Ag3IF3 (C2/m) by r2SCAN meta-GGA => N(E_F) 0.70 per eV per atom
monoclinic Rb2Mn(SO4)2·6H2O (P2_1/c, #14) by r2SCAN+U => principal EFG component V_zz at the Rb site 1.62 ×10²¹ V/m², η_Q(Rb) 0.56, magnitude of e²qQ/h at the Rb site 5.23 MHz, highest ν_NQR(Rb) 2.74 MHz, principal EFG component V_zz at the Mn site -2.82 ×10²¹ V/m², η_Q(Mn) 0.55
triclinic C9H14Br4 (P-1, #2) by r2SCAN+rVV10 => hole effective mass at 19° from the normal to the ab plane 4.5 m_0, effective hole mass along a direction 20 degrees from the crystallographic b axis 19 m_0, valence-band hole effective mass at an angle of 13° to the reciprocal axis a* 21 m_0
non-crystalline Te85Sn8S7 by r2SCAN with HSE06's shift (remark: a learned potential made the glass; this method failed a lab check: Tauc gap, between like materials) => calculated optical band gap E_g from the Tauc plot 0.412 eV
rhombohedral BaV(SO4)2 (R-3, #148) by r2SCAN+U => average frequency weighted by the Ba partial VDOS 90 1/cm, average frequency weighted by the V partial VDOS 245 1/cm, average frequency weighted by the S partial VDOS 688 1/cm, average frequency weighted by the O partial VDOS 511 1/cm
orthorhombic Ni3HgAlGa (Pmmm, #47), 1 + 1 superlattice by DFT (PBEsol) => ΔE_f -0.35 eV per atom
Tl2PrPmS4 (P2/m) by r2SCAN+rVV10 => electron effective mass along [100] 0.61 m_0, m_e* along b 0.73 m_0, effective mass of electrons along the ab-plane normal 5.2 m_0
tetragonal Sc3Li4 (I4/mmm, #139) by DFT (PBEsol) => cell volume per atom 20.6 Å³ per atom
MnRh6Pt (P4/mmm) by r2SCAN meta-GGA => modulus of rigidity (G) 130 GPa, elastic modulus 333 GPa, Poisson ratio (ν) 0.28, density ρ 12.9 g/cc, bulk modulus B 248 GPa, universal anisotropy 0.47
tetragonal Au2MoO4 (P4_2/mcm, #132) by r2SCAN meta-GGA => density ρ 8.16 g/cc, cohesive energy (E_coh) 4.49 eV per atom
non-crystalline HfO2-Al2O3-La2O3-ZrO2 (molar ratio 45.2:19.9:17.1:17.8) by r2SCAN with HSE06's shift (remark: a learned potential made the glass) => calculated optical band gap E_g from the Tauc plot 5.501 eV, refractive index at 633 nm 1.973
GeSi7O16 (P3121) by r2SCAN meta-GGA (remark: signs depend on the cell's orientation) => 11 component of the linear electro-optic tensor r -0.38 pm/V, 41 component of the linear electro-optic tensor r -0.11 pm/V
orthorhombic CuFeSc2O5 (Pna2_1, #33) by r2SCAN+U => cell volume per atom 11.5 Å³ per atom
rhombohedral ScAl(BO3)2 (R-3, #148) by r2SCAN meta-GGA => cell volume per atom 8.9 Å³ per atom
Pt (001) bonded to β-gallia-type Ga2O3 (010) by r2SCAN+rVV10 (remark: this method failed a lab check: a work of adhesion's change between two substrates) => ideal work of separation 1.86 J m⁻², work of adhesion W_ad (at most 2γ_metal) 1.86 J m⁻², contact angle 105 °
non-crystalline SrO-SiO2-Al2O3 (molar ratio 48.6:40.9:10.5) by a learned potential => density ρ 3.487 g/cc, number density n 66.785 atoms/nm³, mean coordination of the cations 5.301
tetragonal MgZnMn4S8 (I-4m2, #119) by r2SCAN meta-GGA => N(E_F) 0.28 per eV per atom
tetragonal thallium indium selenide by BLYP => cell volume per atom 33.4 Å³ per atom; vs observed: volume 27.77 Å³/atom (diffraction)
Mn2VAl (Fm-3m), (111) surface, ending in half a plane of V over Mn by r2SCAN meta-GGA => vertical relaxation of surface vanadium (negative towards the centre of the slab) -0.22 angstrom
orthorhombic Sr3InP3 (Pnma, #62), at 600 K by r2SCAN+rVV10 => size of cubic forces relative to harmonic forces in per cent for classical thermal motion 27, percent of heat-carrying phonon scattering due to four-phonon processes 13, percentage of lattice thermal conductivity from wave-like tunnelling 21
triclinic InVO(PO4) (P-1, #2) by r2SCAN+U => bandgap pressure coefficient α_P 3.1 meV/GPa, calculated band gap volume deformation potential -0.35 eV, calculated slope of the minimum direct gap vs. ln(V/V_0) 0.23 eV, d ln M/d ln V 0.07, bulk modulus B 110 GPa
trigonal BaAg2MnV2O8 (P-3, #147) by r2SCAN+U shifted to the HSE06 gap => photon energy at which the direct absorption coefficient reaches 1 μm⁻¹ 3.58 eV, calculated blueshift of the absorption onset from the bandgap 0.11 eV, photon energy at which the direct absorption coefficient reaches 10 μm⁻¹ 3.71 eV, α_direct at λ = 589 nm 0.00 per μm, theoretical maximum power conversion efficiency of a 0.5 μm thick solar cell from direct absorption 0.9 %
orthorhombic TiCoGa2(001) (Cmcm, #63), 6.2 Å film by DFT (PBEsol) => mean density of states in a window of roughly ±0.2 eV centred on E_F 0.735 states/eV per atom
Ti2SSeTe2 (P3m1), -3.6% biaxial strain in the (0001) plane, other dimensions held by r2SCAN+rVV10 => lowest zone-center optical phonon frequency (negative if imaginary) 27.62 1/cm